Within SevenNet-l3i5 (machine-learned potential), AgSnGaF6 [P3] (+3% biaxial strain in the (0001) plane) is found to have a volume of 16 A^3/atom.
Within LAK, cubic Ra$_{2}$TlTaO$_{6}$ [Fm$\bar{3}$m] is found to have a volume of 16 A^3/atom.
Within r2SCAN+U, monoclinic BaZnCoF$_{6}$ [C2/c] is found to have a volume of 16 A^3/atom.
Within PET-OMat-S (machine-learned potential), cubic MnFe$_{11}$Ir$_{4}$ [Pm$\bar{3}$m] (+1.6% isotropic strain within the (001) plane) is found to have a volume of 13 A^3/atom.
Within r2SCAN, orthorhombic ThRu$_{2}$B$_{2}$ [Fddd] is found to have a volume of 15 A^3/atom.
Experimentally, GdCu(SeO3)2Cl (P-1) has a volume of 15.25 Å³/atom (diffraction). GdCu(SeO3)2Cl [P-1] was studied in r2SCAN, where its volume equals 15 A^3/atom.
Measurements on LaVO3 (Pnma) find a volume of 12.08 Å³/atom (diffraction). Within r2SCAN, LaVO3 [C2/m] is found to have a volume of 12 A^3/atom.
orthorhombic YMn₆Co₆ [#71] was studied in r2SCAN, where its volume equals 14 A^3/atom.
Within r2SCAN, hexagonal YZrB$_{4}$ [P6/mmm] is found to have a volume of 11 A^3/atom.
MnFe2Co [I4/mmm] was studied in MACE-MPA-0 (machine-learned potential), where its volume equals 11 A^3/atom.
Within LDA, HfIr2Cu [I4/mmm] is found to have a volume of 15 A^3/atom.
Within r2SCAN, monoclinic AgGa$_{4}$Al$_{3}$ [C2/m] is found to have a volume of 17 A^3/atom.